{"compound": "C11H9Cl2N3O5", "space_group": "P-1, #2", "method": "HSE", "calculated band gap [eV]": 3.55}
{"compound": "ordered Mg0.5Zn0.5S0.75Te0.25", "space_group": "P3m1, #156", "method": "SCAN+rVV10", "calculated band gap [eV]": 0.57}
{"compound": "MgCd2I6", "space_group": "C2/m", "method": "r2SCAN+rVV10", "calculated band gap [eV]": 2.60}
{"compound": "NaGaTe2", "space_group": "P-4m2", "system": "-0.5% biaxial strain in the (001) plane", "method": "vdW-DF-C09", "calculated band gap [eV]": 0.25}
{"compound": "Rb3CaSn2Cl9", "space_group": "P-3m1, #164", "method": "HSE", "calculated band gap [eV]": 3.08}
{"compound": "BeScAlTiO6", "space_group": "P2_12_12_1, #19", "method": "HSE", "calculated band gap [eV]": 5.15}
{"compound": "GdPt2Ge2", "space_group": "P4/nmm, #129", "method": "HSE", "calculated band gap [eV]": 0.00}
{"compound": "Na2AgPbCl8", "space_group": "P-1, #2", "method": "HSE", "calculated band gap [eV]": 1.65}
{"compound": "Mg2HgSn", "space_group": "Fm-3m, #225", "method": "HSE", "calculated band gap [eV]": 0.00}
{"compound": "ZrVW", "space_group": "Imma, #74", "system": "uniaxial strain ∥ [001]: -1.2%", "method": "GGA-PBEsol", "calculated band gap [eV]": 0.00}
{"compound": "Pd4CuAl", "space_group": "C2/m", "method": "r²SCAN", "calculated band gap [eV]": 0.00}
{"compound": "KEu4F10", "space_group": "I4/m, #87", "method": "HSE", "calculated band gap [eV]": 0.00}
{"compound": "GdVO4", "space_group": "I41/a", "method": "HSE", "calculated band gap [eV]": 4.46}
{"compound": "NiScSe", "space_group": "P4/nmm, #129", "method": "r2SCAN+rVV10", "calculated band gap [eV]": 0.63}
{"compound": "vacancy-ordered double perovskite Cs2SnI6", "system": "structure relaxed with r2SCAN+rVV10", "method": "PBE0", "calculated band gap [eV]": 1.43}
{"compound": "CuMgPu2O8", "space_group": "Cmmm, #65", "method": "HSE", "calculated band gap [eV]": 2.16}
{"compound": "Ba2BiAlS5", "space_group": "Cmc21", "method": "r2SCAN+rVV10", "calculated band gap [eV]": 2.38}
{"compound": "KNa2CdH5", "space_group": "Immm, #71", "system": "at the lattice parameters of KNa2MgH5", "method": "PBE0-1/3", "calculated band gap [eV]": 3.15}
{"compound": "GaTi3O6", "space_group": "C2, #5", "method": "r2SCAN+U", "calculated band gap [eV]": 1.33}
{"compound": "SrMnIn3", "space_group": "Pm-3m, #221", "system": "uniaxial ε_[001] = +2%, ε⊥ = 0", "method": "HSE", "calculated band gap [eV]": 0.00}
{"compound": "ordered In0.8Al0.2As0.8Sb0.2", "space_group": "R3m, #160", "method": "HISS", "calculated band gap [eV]": 0.93}
{"compound": "K2BeGeTe4", "space_group": "I-4, #82", "system": "+1% (001) biaxial strain", "method": "HSE", "calculated band gap [eV]": 1.53}
{"compound": "MnCr2Se2S2", "space_group": "F-43m, #216", "method": "HSE", "calculated band gap [eV]": 1.50}
{"compound": "AgCuCdGeS4", "space_group": "I-4, #82", "system": "at the lattice parameters of AgCuCdSiS4", "method": "HSE", "calculated band gap [eV]": 1.61}
{"compound": "Y2FeMoO6", "space_group": "P2_1/c, #14", "method": "HSE", "calculated band gap [eV]": 1.62}
{"compound": "Zr2IrNiGe4", "space_group": "Pm, #6", "system": "uniaxial ε_[001] = +3%, ε⊥ = 0", "method": "DFT-LDA", "calculated band gap [eV]": 0.00}
{"compound": "As4S4", "space_group": "C2/c", "method": "HSE", "calculated band gap [eV]": 2.35, "measured": "As4S4 (realgar, P21/c): band gap 2.5 eV"}
{"compound": "NaLaNiCuAs2", "space_group": "P3m1, #156", "system": "1:1 superlattice", "method": "r²SCAN", "calculated band gap [eV]": 0.00}
{"compound": "L12 TaCo3", "space_group": "Pm-3m, #221", "system": "uniaxial strain ∥ [111]: -1.5%", "method": "GGA-PBEsol", "calculated band gap [eV]": 0.00}
{"compound": "Cu2InGaTe4", "space_group": "Pmm2", "method": "HSE", "calculated band gap [eV]": 0.77, "measured": "Cu2InGaTe4 (alloy, I-42d): band gap 1.27 eV (film, optical absorption)"}
{"compound": "ZnS", "space_group": "P6_3mc, #186", "system": "+2% (0001) biaxial strain", "method": "HSE", "calculated band gap [eV]": 3.14, "measured": "unstrained ZnS (F-43m): band gap 3.7 eV (295 K, optical transmission)"}
{"compound": "MgGa2TiO6", "space_group": "R3, #146", "method": "HSE", "calculated band gap [eV]": 5.15}